First-principles data

| crystal | space group | case | functional | remark | result | observed |
|---|---|---|---|---|---|---|
| delafossite CuAlO2 | R-3m | +1% biaxial strain in the (0001) plane | DFT-PBE | - | frequency of the lowest Γ-point optical mode (negative values denote imaginary frequencies) 151.1 cm^-1 | - |
| rocksalt ClRb | - | - | PBE+D3(BJ) | - | K<sub>0</sub> 16 GPa | bulk modulus = 16.3 GPa (rock salt, 298 K, adiabatic, from single-crystal elastic constants, ultrasonic pulse) |
| AlAsBN | R3m | uniaxially strained by -3% along [0001], zero transverse strain | PBE+rVV10L | - | elastic strain energy 12.83 meV atom⁻¹; axial stress under uniaxial loading (tensile positive) -11.03 GPa | - |
| Ca<sub>3</sub>NSb | Pm-3m | - | HSE06@PBE | - | calculated E<sub>g</sub> (direct) 1.318 eV | - |
| Li<sub>2</sub>P<sub>2</sub>Zr | P-3m1 | - | hybrid DFT (HSE06) | - | calculated bandgap energy 0.06 eV | - |
| CsCu<sub>4</sub>Se<sub>2</sub>Te | P4/nmm | - | DFT (r2SCAN) | - | E<sub>form</sub> -0.42 eV per atom | - |
| bcc Li | - | (001)-plane biaxial strain: +0.8% | PET-OMAD-S (machine-learned potential) | - | atomic volume 20.3 Å³ per atom | unstrained Li (Im-3m): volume = 21.05 Å³/atom (20 K, diffraction) |
| PbNbAsO6 | P312 | - | DFT-PBE | - | reciprocal of the direction-averaged inverse hole effective mass 0.629 mₑ; Hill-averaged shear modulus G<sub>H</sub> 39.20 GPa; modulus of elasticity (Hill average) 103.9 GPa; elastic stiffness c11 213.1 GPa; elastic stiffness c12 119.9 GPa | - |
| CaH<sub>6</sub>RaRh<sub>2</sub> | Fm-3m | - | DFT (r2SCAN) | - | phonon-limited resistivity at 300 K along the most conductive direction (r2SCAN) 20.01 μΩ cm; r2SCAN electrical resistivity anisotropy ratio (max/min) 1; r2SCAN electron-phonon resistivity at 77 K in the Ziman approximation 0.73 μΩ cm; temperature coefficient of the phonon-limited resistivity at 300 K 0.565 % per K; r2SCAN Drude scattering time τ at 300 K 7.7 fs; intraband plasma energy at the r2SCAN level 5.63 eV | - |
| ClCuHO | P2<sub>1</sub>/c | - | DFT (r2SCAN) | - | net spin moment 0.00 μB/atom | - |
| MoO2F2 | Fmm2 | - | r2SCAN+rVV10 | - | maximum zone-center phonon frequency without the nonanalytic correction 902 cm^-1; wavenumber of the most intense Raman band in the 120–400 cm⁻¹ region 351 cm^-1; scattering efficiency S of the strongest band at Raman shifts from 120 to 400 cm⁻¹ 138.3 10⁻⁹ per cm and steradian; Raman efficiency summed over all non-longitudinal modes between 120 and 400 cm⁻¹ 446.2 10⁻⁹ per cm and steradian; Raman area ratio A<sub>peak</sub>/A<sub>total</sub> (strongest peak within 120–400 cm⁻¹ over full spectrum) 10 % | - |
| rock-salt TiN | Fm-3m | +0.8% uniaxial strain along [111] | DFT-PBEsol | without LO-TO splitting | ω<sub>max</sub>(Γ) 533 cm^-1 | - |
| Sb incorporated into Al<sub>12</sub>Ga<sub>24</sub>N<sub>36</sub> | - | - | VASP (PBE+U) | - | trap level above the valence band edge 1.042 eV; hole-capture barrier energy 0.462 eV; log₁₀ of the hole capture coefficient C<sub>p</sub> -11.3 cm³/s; PL energy 2.63 eV | - |
| MgO2 | R-3m | (11-20) surface, 7.9 Å film | HSE06@PBE | - | conduction band minimum below the vacuum level 1.67 eV | - |
| Fe2PtNi | Pmmm | (110) surface, 6.3 Å film | DFT-PBEsol | - | density of states within about 0.2 eV of the Fermi energy 0.861 states/eV per atom; spin polarization near the Fermi level -66.97 %; largest single-site spin moment (m<sub>max</sub>) 2.854 μB | - |
| CrMn2FeP4 | Cc | - | DFT (r2SCAN) | - | atomic volume 12.2 Å³ per atom | - |
| Li3AsI | P63/mmc | - | r2SCAN+rVV10 | - | net spin moment 0.00 μB/atom | - |
| Fe<sub>2</sub>O<sub>5</sub>Rb<sub>3</sub> | Cm | - | r2SCAN+U | - | density 3.33 g/cc | - |
| rocksalt BaS | - | - | PBEsol0 | - | calculated bandgap energy 3.69 eV | band gap = 3.81 eV (NaCl structure, 2 K, indirect, X-Gamma) |
| MgN<sub>6</sub> | P-4n2 | - | DFT (r2SCAN) | - | density 1.42 g/cc; energy relative to competing phases 324 meV atom⁻¹; cohesive energy of the solid 4.26 eV per atom | - |
| Cl<sub>6</sub>K<sub>2</sub>LiMo | R3 | double counting: following, kelvin: 600 | PBEsol+DMFT at 600 K, paramagnetic | - | E<sub>g</sub> (DMFT, paramagnetic) 0.6 eV; largest long-time local moment (z component, paramagnetic DMFT) 2.8 μB; largest instantaneous local magnetic moment along one axis from DMFT 3.01 μB | - |
| BrClZr | C2/m | - | r2SCAN+rVV10 | - | density 4.75 g/cc; energy relative to competing phases 17 meV atom⁻¹; cohesive energy of the solid 4.68 eV per atom | - |
| MoN<sub>3</sub>W<sub>2</sub> | P-6m2 | - | DFT (r2SCAN) | - | frequency of the lowest Γ-point optical mode (negative values denote imaginary frequencies) 84.29 cm^-1 | - |
| Cl<sub>4</sub>Lu<sub>3</sub>S<sub>2</sub>Sc | P3m1 | - | r2SCAN+rVV10 | - | lowest of the three principal plasma energies 0.28 eV; planar-surface α<sub>s</sub> 46 %; plasmonic figure of merit −ε′/ε″ at 633 nm 0.00; power reflection coefficient at 633 nm 48 % | - |
| B3 OZn | - | - | rSCAN | - | atomic volume 11.7 Å³ per atom | OZn (P63mc): volume = 11.80 Å³/atom (diffraction) |
| vacancy-ordered double perovskite Cs2TeBr6 | Fm-3m | - | DFT (r2SCAN) | - | density 4.27 g/cc; energy relative to competing phases -113 meV atom⁻¹; cohesive energy of the solid 2.54 eV per atom | - |
| NaLiSe | F-43m | - | PET-OMAD-S (machine-learned potential) | - | atomic volume 22.2 Å³ per atom | - |
| Mg<sub>2</sub>Zn<sub>11</sub> | Pm-3 | - | DFT-PBEsol | - | density 6.53 g/cc; D(E<sub>F</sub>) 0.22 per eV per atom | - |
| LiMo4O8 | Pm | - | r2SCAN+U | - | maximum on-site magnetic moment 1.57 μB; magnetization 0.66 T; abs(P(E<sub>F</sub>)) 100 %; energy advantage of parallel spin alignment over the best alternative arrangement 19 meV per magnetic atom | - |
| CuSrZn | Pnma | - | DFT (r2SCAN) | - | atomic volume 22.1 Å³ per atom | - |
| CaGeMg | F-43m | - | PET-OMAD-S (machine-learned potential) | - | K<sub>0</sub> 46 GPa | - |
| Hf2BeSi | P21/m | - | DFT (r2SCAN) | - | maximum zone-center phonon frequency without the nonanalytic correction 608 cm^-1; minimum optical vibrational frequency 105 cm^-1; r.m.s. frequency √⟨ω²⟩ of the vibrational modes 325 cm^-1 | - |